## BaMnN₃ (Cmcm, no. 63)
r2SCAN results
ωp: 1.00 eV
Fermi velocity vF (rms): 1.98 ×10⁵ m/s
figure of merit ρ0λ: 112 ×10⁻¹⁶ Ω m²
plasma frequency along the direction where it is lowest: 0.31 eV
Drude plasma energy (maximum over directions): 1.54 eV
best-axis ρλ: 51.0 ×10⁻¹⁶ Ω m²

## GeSeS (P-4m2)
rev-vdW-DF2 results
remark: doubtful: the cell is unstable against strain in DFT
Voigt–Reuss–Hill shear modulus: 14.39 GPa
VRH Young's modulus: 37.48 GPa
elastic stiffness c11: 111.5 GPa
elastic stiffness c12: 10.90 GPa
elastic stiffness c13: 16.02 GPa
elastic stiffness c33: 28.30 GPa

## Ta₅W₄ (I4/mmm, no. 139)
r2SCAN results
absorptive part ε2 of the complex permittivity for 633 nm light: 21

## EuMg₂Sb₂ (P3̄m1, no. 164), at a temperature of 600 K
r²SCAN+rVV10 results
wavenumber below which modes carry 50% of the heat in a polycrystal with 100 nm grains: 57 cm^-1
wavenumber below which modes carry 90% of the heat in a polycrystal with 100 nm grains: 97 cm^-1

## IrRhSr₆ (C2/m, no. 12)
r²SCAN+rVV10 results
ωp: 2.40 eV
Fermi velocity vF (rms): 3.87 ×10⁵ m/s
figure of merit ρ0λ: 35.3 ×10⁻¹⁶ Ω m²
plasma frequency along the direction where it is lowest: 2.21 eV
Drude plasma energy (maximum over directions): 2.70 eV
best-axis ρλ: 29.2 ×10⁻¹⁶ Ω m²

## amorphous 56.3HfO₂·19.8Al₂O₃·24SiO₂
r²SCAN with HSE06's shift results
remark: a learned potential made the glass
computed Tauc gap: 5.814 eV
n(633 nm): 1.869

## AlCu₂Er₆ (Immm, no. 71)
r2SCAN results
mean E_vac for a set of vacancies: 1.50 eV

## AgSbSn₂ (Imma, no. 74)
r2SCAN results
D_calc: 7.359 g/cm3
avg. NN distance rNN: 2.923 Å
unit cell dimension a: 8.505 Å
b: 11.87 Å
c-axis lattice parameter: 8.353 Å

## Al₄Pd₂Sc₃ (C2/m, no. 12)
r2SCAN results
mean Sc Bader volume: 11.6 Å^3
mean Pd Bader volume: 29.6 Å^3
mean Al Bader volume: 16.4 Å^3

## amorphous Hf95Al5 oxynitride with 14% N
r²SCAN+rVV10 results
remark: a learned potential made the glass
mean Born charge of Al: 3.08 e
mean Born charge of Hf: 4.95 e
mean Born charge of N: -3.11 e
mean Born charge of O: -2.56 e

## PdRh₂Te₆ (C2/m, no. 12)
r²SCAN+rVV10 results
mean imaginary part of the interband dielectric function from 800 to 2500 nm: 27

## Al₃BC₃ (P6₃cm, no. 185), Cᵢ defect, under the most favorable growth conditions for the defect
r²SCAN with HSE06 band edges results
formation energy in the +2 charge state with the Fermi level at the valence band maximum: 2.82 eV
formation energy in the +1 charge state with the Fermi level at the valence band maximum: 3.30 eV
formation energy in the 0 charge state with the Fermi level at the valence band maximum: 5.02 eV
formation energy in the -1 charge state with the Fermi level at the valence band maximum: 6.07 eV
formation energy in the -2 charge state with the Fermi level at the valence band maximum: 7.15 eV

## lead(II) tungstate-III
HSE06 results
computed minimum direct band gap: 4.29 eV
lab value: PbWO4 (I41/a): optical gap = 4.3 eV (exciton peak from polarized reflectivity)

## Cs₂SnZn (Cmcm, no. 63)
r2SCAN results
EFG Vzz (Cs): -3.21 ×10²¹ V/m²
quadrupole asymmetry parameter for cesium: 0.03
modulus of the cesium nuclear quadrupole coupling e²Qq/h: 0.266 MHz
maximum cesium nuclear quadrupole resonance (NQR) frequency: 0.057 MHz
EFG Vzz (Zn): -13.0 ×10²¹ V/m²
quadrupole asymmetry parameter for zinc: 0.37

## LuIn2AuO6 (P-1)
r²SCAN0+SOC results
atomic volume: 12.4 Å^3/atom

## Bi₃GaSnZn (Imm2, no. 44), [001], [100] shear strain component = +6.75%
SevenNet-l3i5 (machine-learned potential) results
E(ε) − E(0): 2.894 meV per atom
τ: 0.401 GPa